IrSe₂ [C2/m] by r2SCAN meta-GGA -> volume per atom 19.5 A^3/atom; vs experimental value: IrSe2 (Pnma): volume = 19.35 Å³/atom (diffraction)
CuRaS₃ [P2₁] by r2SCAN+rVV10 -> 3d orbital population per Cu atom (occupied states) 9.6, mean energy of the filled copper 3d states measured from the Fermi level -2.63 eV, 3p orbital population per S atom (occupied states) 4.8, mean energy of the filled sulfur 3p states measured from the Fermi level -2.98 eV
CdNb₂Ti [P4₂/mmc] by HISS -> near-Fermi-level density of states (DOS, window half-width ≈ 0.4 eV) 0.870 states/eV per atom
C₆H₄B₂O₄ [Pbca] by r2SCAN+rVV10 shifted to the HSE06 gap -> index of refraction along a at a wavelength of 589 nm 1.75, refractive index n along [010] at λ = 589 nm 1.89, refractive index along the c axis at 589 nm 1.77
AlPd₄V [P4/mmm] by r2SCAN meta-GGA -> elastic stiffness constant C11 271 GPa, elastic stiffness constant C12 89.3 GPa, elastic stiffness constant C13 144 GPa, elastic stiffness constant C33 223 GPa, elastic stiffness constant C44 86.4 GPa, elastic stiffness constant C66 43.0 GPa
AlMo₇ [P4/mmm] by DFT (PBEsol) -> elastic tensor component C33 371.7 GPa, elastic tensor component C44 101.9 GPa, νH 0.318, polycrystalline longitudinal sound velocity 6.389 km/s, aggregate shear-wave velocity VS 3.303 km/s, Debye temperature from elastic wave velocities 444.3 K
TiAl(110)/cubic CuI(110) by r2SCAN+rVV10 (remark: this method failed a lab check: work of separation) -> W_sep 1.36 J/m2
O₅UV [Pbcm] by r2SCAN+U shifted to the HSE06 gap -> calculated onset energy in excess of the band gap Eg 0.73 eV, photon energy at which the direct absorption coefficient reaches 10 μm⁻¹ 3.50 eV, α at 589 nm (direct transitions only) 0.00 per μm, ideal PCE at 0.5 μm absorber thickness (direct transitions only) 4.7 %
AlMg₂Rh₄Sn [P4/mmm] by r2SCAN meta-GGA -> width of the energy range where the principal components of Re ε differ in sign 0.00 eV, avg. Im ε_inter for λ from 800 to 2500 nm 22
K₆O₂S [P3̄1m], 3 GPa by SG4 -> lowest zone-center optical phonon frequency (negative if imaginary) -49.97 cm^-1
Cu₂Se₄SnZn [I4̄2m], zinc-on-tin antisite by r2SCAN with HSE06 band edges (remark: further charges may be stable) -> no. of unpaired e⁻ (charge -1) 1, no. of unpaired e⁻ (charge -2) 0.00
ScPt₃(110)/NbP(001) by r2SCAN+rVV10 -> shortest nearest-neighbor distance across the interface 2.40 Å
HfNb₅ [C2/m] by HLE17 -> near-Fermi-level density of states (DOS, window half-width ≈ 0.2 eV) 1.521 states/eV per atom
GeSSe [Pmm2] by HSE06 with spin–orbit coupling -> a-axis Seebeck coefficient αa (undoped, T = 600 K) -23 μV/K, a-axis Seebeck coefficient αa (undoped, T = 900 K) 32 μV/K, Sb (undoped, 600 K) -546 μV/K, Sb (undoped, 900 K) -435 μV/K, intrinsic c-axis thermopower at 600 K -885 μV/K, intrinsic c-axis thermopower at 900 K -661 μV/K
Br₈In₂PbU [P1̄] by HSE06 hybrid DFT -> magnitude of the largest U magnetic moment within atomic spheres 1.94 μB
Cu2InAlS4 [I-4], S vacancy, in the growth that favours it most by r2SCAN with HSE06 band edges -> formation energy at the VBM for charge state 0 1.65 eV, formation energy at the VBM for charge state -1 3.82 eV, formation energy at the VBM for charge state -2 5.94 eV